Computed values

orthorhombic IIn (#63), at 3 gigapascals by PET-OMAD-S (machine-learned potential) → lowest optical phonon frequency at Γ (imaginary shown as negative) 34.80 cm^-1, directionally averaged linear coefficient of thermal expansion (CTE) at 300 K 23.16 ppm/K, overall Grueneisen parameter (T = 300 K) 1.891, isobaric heat capacity at 300 K 51.28 J/(mol K), entropy at 298.15 K 107.00 J/(mol K) [observed: IIn (Cmcm) at ambient pressure: linear thermal expansion coefficient 17 10⁻⁶/K (along a, 295 K, room-temperature value quoted from Sidorov et al.), heat capacity 51.9 J/(mol K) (298 K), standard entropy 124 J/(mol K)]
Pt3Ga7 (Im-3m) by PBEsol, quasi-harmonic to first order, at constant pressure, with the electrons' part, if any → heat capacity at constant pressure at 300 K by PBEsol 246 J/(mol K)
cubic BAs (F-43m) by GGA-PBE → directionally averaged linear coefficient of thermal expansion (CTE) at 300 K 4.310 ppm/K, overall Grueneisen parameter (T = 300 K) 0.828, isobaric heat capacity at 300 K 34.82 J/(mol K), entropy at 298.15 K 32.04 J/(mol K) [observed: linear thermal expansion coefficient 3.6 10⁻⁶/K (zincblende), Grüneisen parameter 0.82 (295 K, from measured expansion), heat capacity 34 J/(mol K) (zincblende, 300 K), standard entropy 31.5 J/(mol K) (298 K)]
trigonal GaGeHSr (#156) by GGA-PBEsol → directionally averaged linear coefficient of thermal expansion (CTE) at 300 K 14.59 ppm/K, overall Grueneisen parameter (T = 300 K) 1.227, isobaric heat capacity at 300 K 78.64 J/(mol K), entropy at 298.15 K 114.56 J/(mol K)
rock-salt HfN (#225) by r2SCAN with the coupling to phonons → r2SCAN Sommerfeld coefficient 2.75 mJ/(mol K²) [observed: Sommerfeld coefficient 2.72 mJ/(mol K²) (nearly stoichiometric composition)]
L12 Pd3Ti by GGA-PBEsol → lowest optical phonon frequency at Γ (imaginary shown as negative) 143.9 cm^-1, directionally averaged linear coefficient of thermal expansion (CTE) at 300 K 10.06 ppm/K, overall Grueneisen parameter (T = 300 K) 2.295, isobaric heat capacity at 300 K 97.44 J/(mol K), entropy at 298.15 K 132.20 J/(mol K)
padmaite (BiPdSe) by PET-OMAD-S (machine-learned potential) → lowest optical phonon frequency at Γ (imaginary shown as negative) 47.12 cm^-1, directionally averaged linear coefficient of thermal expansion (CTE) at 300 K 10.58 ppm/K, overall Grueneisen parameter (T = 300 K) 1.556, isobaric heat capacity at 300 K 73.53 J/(mol K), entropy at 298.15 K 123.48 J/(mol K)
tetragonal Ga2LaLi6Pd8 (#139) by a learned potential, quasi-harmonic to first order, at constant pressure, on a structure that the potential relaxed and DFT didn't → C_p at 300 K (MLIP) 389 J/(mol K)
hexagonal AlSiSr (#187) by PBEsol with the coupling to phonons → γ 5.34 mJ/(mol K²) [observed: AlSiSr (phase not stated): Sommerfeld coefficient 5.4 mJ/(mol K²)]
rhombohedral InN2Sc (#166) by GGA-PBEsol → isobaric heat capacity at 300 K 81.84 J/(mol K), entropy at 298.15 K 80.12 J/(mol K), polarization-averaged long-wavelength refractive index 3.015, linear birefringence (e-ray index minus o-ray index) -0.088
TlMo3Te3 (P63/m) by a learned potential, quasi-harmonic to first order, at constant pressure, on a structure that the potential relaxed and DFT didn't → C_p at 300 K (MLIP) 170.1 J/(mol K)
cubic K (#225) by GGA-PBEsol (remark: doubtful) → directionally averaged linear coefficient of thermal expansion (CTE) at 300 K 59.86 ppm/K, overall Grueneisen parameter (T = 300 K) 1.120, isobaric heat capacity at 300 K 26.87 J/(mol K), entropy at 298.15 K 61.50 J/(mol K) [observed: K (Im-3m): linear thermal expansion coefficient 85 10⁻⁶/K (polycrystal, 273 to 323 K), Grüneisen parameter 1.34 (293 K, from expansion), heat capacity 29.58 J/(mol K) (298.15 K), standard entropy 15.2 cal/(mol K) (298 K, heat capacity integration)]
cubic InSn7 (#215) by PBEsol, quasi-harmonic to first order, at constant pressure, with the electrons' part, if any → heat capacity at constant pressure at 300 K by PBEsol 196.0 J/(mol K)
orthorhombic KLaO3Sr (#44) by a learned potential, harmonic, at constant volume, on a structure that the potential relaxed and DFT didn't → harmonic heat capacity at 298 K by a learned potential 133.2 J/(mol K)
rock-salt CsF (#225) by GGA-PBEsol → directionally averaged linear coefficient of thermal expansion (CTE) at 300 K 35.20 ppm/K, overall Grueneisen parameter (T = 300 K) 1.792, isobaric heat capacity at 300 K 51.38 J/(mol K), entropy at 298.15 K 92.58 J/(mol K) [observed: linear thermal expansion coefficient 31.7 10⁻⁶/K, Grüneisen parameter 1.49 (NaCl structure, 298 K, thermal expansion data), heat capacity 51.1 J/(mol K) (298 K), standard entropy 92.8 J/(mol K) (298.15 K, evaluated compilation)]
tetragonal As2Ni2Tb (#129) by PBEsol, quasi-harmonic to first order, at constant pressure, with the electrons' part, if any → heat capacity at constant pressure at 300 K by PBEsol 121.5 J/(mol K)